Simulation summary

CuAu-ordered GaAs0.5P0.5 was studied in DFT (r2SCAN), where its most intense Raman peak equals 347 cm^-1, its area percentage of the strongest Raman peak equals 26, its Raman efficiency (strongest line) equals 520 ×10⁻⁹ per cm per sr, its spectrally integrated Raman efficiency (all bands) equals 2000 ×10⁻⁹ per cm per sr and its orientationally averaged clamped-ion permittivity equals 10.33.
Hg2Tl6Se2S [C2/m, no. 12] was studied in r²SCAN+rVV10, where its per-atom electron population of the occupied Hg(5d) states equals 9.9, its mercury 5d band centre (filled states only, valence band top at zero) equals -7.08 eV, its per-atom electron population of the occupied Tl(6s) states equals 1.8, its thallium 6s band centre (filled states only, valence band top at zero) equals -5.21 eV, its per-atom electron population of the occupied Tl(6p) states equals 1.3 and its per-atom electron population of the occupied Se(4p) states equals 4.5.
schafarzikite (FeSb2O4) was studied in r²SCAN, corrected for spin-orbit coupling, where its E_form equals -1.37 eV/atom.
Fd-3m Ge(110) on I-42d MgSiAs2(110), fit 3 was studied in r²SCAN+rVV10 with HSE06 band edges (remark: this method missed its lab check), where its valence band offset ΔEv (positive if lower in the substrate) equals 1.11 eV and its conduction band offset ΔEc (positive if lower in the substrate) equals 0.03 eV.
Within r²SCAN shifted to the HSE06 gap, NaPtPaS3 [Cmcm, no. 63] is found to have a calculated absorption threshold measured from the band-gap energy of 0.24 eV, a direct optical absorption onset E_onset at 10 μm⁻¹ of 2.16 eV, a coefficient of direct absorption for 589 nm light of 7.3 per μm and a photovoltaic efficiency limit of a 0.5 μm film from direct optical transitions of 24.7 %.
Antisite P on the Al sublattice (P_Al) in ordered Ga0.75Al0.25P [P-43m, no. 215] was studied in r²SCAN with HSE06 band edges, where its emission FWHM at 300 K for hole capture in charge state +1 equals 0.27 eV.
Within DFT (r2SCAN), half-Heusler LuPtSb [F-43m] is found to have a per-atom electron population of the occupied Sb(5s) states of 1.5, an antimony 5s band centre (filled states only, valence band top at zero) of -10.45 eV, a per-atom electron population of the occupied Sb(5p) states of 3.6 and an antimony 5p band centre (filled states only, valence band top at zero) of -3.86 eV.
Within r²SCAN+rVV10, CsHgBr3 [P3_121, no. 152] is found to have an energy above the ground-state hull of 0.0 meV atom⁻¹, an E_coh of 2.38 eV/atom, a crystal density of 5.30 g/cm³ and a SOC-corrected formation energy of -1.183 eV/atom.
Within PET-OMAD-S (machine-learned potential), Sc2RuPt [P4/mmm] (+3% biaxial strain in the (100) plane, other dimensions held) is found to have a min. optical phonon freq. at Γ (imag. as negative) of 107.0 cm^-1.
CsLiCdP2O7 [Pmc2_1, no. 26] was studied in DFT (r2SCAN), where its electron DOS effective mass equals 0.57 m_e, its Nc at 300 K equals 1.1e+19 cm^-3, its energy offset of the second conduction band from the first equals 0.64 eV, its hole mass equals 12 m_e, its valence-band density-of-states effective mass equals 8.0 m_e and its valence band effective density of states Nv at 300 K equals 5.7e+20 cm^-3.
TiGe2 [P6_222, no. 180] was studied in rVV10, where its DOS near EF (about ±0.2 eV) equals 0.473 states/eV per atom.
A substitutional Cu impurity at the Pt site (Cu_Pt) in VPt2Pd6 [Fmmm, no. 69] (1 in 6) was studied in hybrid DFT (HSE06), where its DOS near EF (about ±0.4 eV) equals 0.604 states/eV per atom.
Bi3SbS4Te2 [Cm, no. 8] was studied in r²SCAN+D3(BJ) (remark: doubtful), where its mean high-frequency relative permittivity equals 15.88 and its directionally averaged long-wavelength refractive index equals 3.985.
Experimentally, GaN (P63mc) has a band gap of 3.4 eV (hexagonal). Within DD-r²SCANH, wurtzite GaN [P6_3mc, no. 186] is found to have a calculated bandgap energy of 3.70 eV.
CaNi2Ga5 [Immm] was studied in DFT (r2SCAN), where its stiffness coefficient c44 equals 47.6 GPa, its stiffness coefficient c55 equals 44.0 GPa and its stiffness coefficient c66 equals 58.6 GPa.
Holes in Ag2TeF6 [P42/mnm] was studied in HSE06 + spin-orbit coupling, where its Seebeck coefficient α for a doping density of 1e+18/cm³ at 600 K equals 738 μV K⁻¹, its Seebeck coefficient α for a doping density of 1e+19/cm³ at 600 K equals 540 μV K⁻¹, its Seebeck coefficient α for a doping density of 1e+20/cm³ at 600 K equals 341 μV K⁻¹ and its Seebeck coefficient α for a doping density of 1e+21/cm³ at 600 K equals 141 μV K⁻¹.
Holes in LiCaAlN2 [P21/c] was studied in HSE06 + spin-orbit coupling, where its (S²σ/τ)_max at T = 300 K equals 23 ×10¹⁰ W/(m K² s), its (S²σ/τ)_max at T = 600 K equals 52 ×10¹⁰ W/(m K² s) and its (S²σ/τ)_max at T = 900 K equals 62 ×10¹⁰ W/(m K² s).
Se on Br's site in Ba3InSe4Br [I4/mcm] (in the growth that favours it most) was studied in r²SCAN+rVV10 with HSE06 band edges, where its formation energy (charge +3, Fermi level at VBM) equals -0.29 eV, its formation energy (charge +2, Fermi level at VBM) equals 0.05 eV, its formation energy (charge +1, Fermi level at VBM) equals 0.18 eV, its formation energy (charge 0, Fermi level at VBM) equals 0.63 eV and its formation energy (charge -1, Fermi level at VBM) equals 1.37 eV.
Pd8AgBi2 [Immm, no. 71] was studied in DFT (r2SCAN), where its real part of the relative permittivity at 633 nm equals -11 and its imaginary part of the dielectric function at 633 nm equals 20.
Within r²SCAN+U, BaMn(PO4)2 [C2/m, no. 12] is found to have a phonon free energy at 50 K of 90 meV atom⁻¹, a phonon free energy at 100 K of 88 meV atom⁻¹, a phonon free energy at 200 K of 80 meV atom⁻¹, a phonon free energy at 298 K of 66 meV atom⁻¹, a phonon free energy at 600 K of -9 meV atom⁻¹ and a phonon free energy at 1000 K of -160 meV atom⁻¹.
Measurements on Sb2Se3 (Pnma) find a thermal conductivity of 1 W/(m K) (300 K). Within r²SCAN+rVV10, Sb2Se3 [P2_1/c, no. 14] (at 300 K) is found to have a κ_lat (a axis) of 1.2 W/m·K, a κL,b of 0.57 W/m·K and a phonon thermal conductivity parallel to c of 1.7 W/m·K.
Within r²SCAN+U+rVV10, NiSnF4 [C2, no. 5] is found to have a calculated smallest direct gap of 3.36 eV and a calculated SOC-corrected band gap of 3.33 eV.
Within DFT (PBEsol), the FeZn2(1 1 0) surface [Cmcm, no. 63] (10.2 Å film) is found to have a surface formation energy of 1.65 J m-2.
TlInBr4 [P2/c, no. 13] was studied in r²SCAN+rVV10, where its mean Bader basin volume V_Bader of Tl equals 31.7 Å^3, its mean Bader basin volume V_Bader of In equals 18.9 Å^3 and its mean Bader basin volume V_Bader of Br equals 39.7 Å^3.
Within hybrid DFT (HSE06), Rb3BiAs6Se12 [P-3] is found to have a mean atomic volume of 32.7 Å3/atom.
Within DFT (r2SCAN), a PtTc/a-SiO2 stack (remark: a learned potential made the glass) is found to have a gate electrode EWF of 4.881 eV, a vacuum work function of the electrode cleaved from the insulator of 4.848 eV and a rigid work of separation of 0.937 J m-2.
Within DFT (r2SCAN), ZrZn5 [Cmmm, no. 65] is found to have an EFG Vzz (Zr) of 1.72 ×10²¹ V/m², a (Vxx − Vyy)/Vzz at the Zr site of 0.27, an absolute value of the nuclear quadrupole coupling constant of zirconium of 7.33 MHz and a frequency of the uppermost Zr NQR line of 2.17 MHz.
GeP2 [Pa-3, no. 205] was studied in DFT (r2SCAN), where its density of states at the Fermi energy equals 0.22 per eV per atom.
Ag7Ga3 [C2/m, no. 12] was studied in DFT (r2SCAN), where its E_form equals 0.03 eV/atom.
Ba5In4Te4Se7 [Imm2] was studied in r²SCAN+rVV10, where its E_form equals -1.51 eV/atom.
Within DFT (r2SCAN), PdGe13Si17P [P1] is found to have a mean Bader basin volume V_Bader of Pd of 23.9 Å^3, a mean Bader basin volume V_Bader of Ge of 22.5 Å^3, a mean Bader basin volume V_Bader of Si of 19.6 Å^3 and a mean Bader basin volume V_Bader of P of 23.5 Å^3.
Fe3PdP2 [Pmc2_1, no. 26] was studied in DFT (r2SCAN), where its stiffness coefficient c44 equals 88.9 GPa, its stiffness coefficient c55 equals 96.6 GPa and its stiffness coefficient c66 equals 91.3 GPa.